[LMBJ] CsLuTe2 (space group R-3m): calculated smallest valence-to-conduction band gap at the same k-point = 2.912 eV
[r2SCAN meta-GGA] strontium aluminate (space group P2_1), (010) biaxial strain, ε = -1%: calculated smallest valence-to-conduction band gap at the same k-point = 5.056 eV [lab value: unstrained SrAl2O4 (P21): band gap = 6.5 eV]
[HSE06 hybrid DFT] strontium thioaluminate (space group I422): calculated smallest valence-to-conduction band gap at the same k-point = 5.018 eV
[DFT-LDA] KBiTi2O6 (space group P4mm): calculated smallest valence-to-conduction band gap at the same k-point = 2.322 eV [lab value: K0.5Bi0.5TiO3 (alloy, P4mm): optical gap = 3.01 eV (ceramic, direct-gap Tauc plot, UV-visible Tauc plot)]
[HSE06 hybrid DFT] rock salt cadmium sulphide (space group Fm-3m), (111) biaxial strain, ε = +2.4%: calculated smallest valence-to-conduction band gap at the same k-point = 2.299 eV, elastic strain energy = 8.991 meV/atom, mean in-plane stress (negative in compression) = 3.078 GPa [lab value: unstrained CdS (wurtzite, P63mc): band gap = 2.5 eV]
[DFT (PBEsol)] 3R-tungsten disulfide, (0001) biaxial strain, ε = -1.2%: calculated smallest valence-to-conduction band gap at the same k-point = 2.097 eV [lab value: unstrained WS2 (3R, R3m): smallest direct gap = 2.06 eV (77 K, A exciton transition energy, exciton binding not added)]
[QSGW] CsCuSe (space group P6_3/mmc) (remark: doubtful): calculated smallest valence-to-conduction band gap at the same k-point = 2.224 eV
[PBEsol0] AuAgCl6 (space group P312), (0001) biaxial strain, ε = +2.25% (remark: doubtful): calculated smallest valence-to-conduction band gap at the same k-point = 1.939 eV
[HSE06 hybrid DFT] CsAgS (space group P63/mmc): calculated smallest valence-to-conduction band gap at the same k-point = 1.515 eV
[HSE06 hybrid DFT] MgSnSeO6 (space group P312): calculated smallest valence-to-conduction band gap at the same k-point = 3.827 eV
[HSE06 hybrid DFT] BaBe2ZnB2O6F2 (space group P-3): calculated smallest valence-to-conduction band gap at the same k-point = 7.418 eV
[HSE06 hybrid DFT] ordered Mg0.25Zn0.75O (space group Cmcm): calculated smallest valence-to-conduction band gap at the same k-point = 3.204 eV [lab value: Mg0.25Zn0.75O (alloy, wurtzite, P63mc): band gap = 3.8 eV (film, 300 K, optical absorption)]